First-principles data

crystal  space group  observed  theory  bulk modulus K [GPa]
CaWO4  I41/a  bulk modulus = 74 GPa (scheelite, powder, ADXRD in diamond-anvil cell)  DFT-r2SCAN  84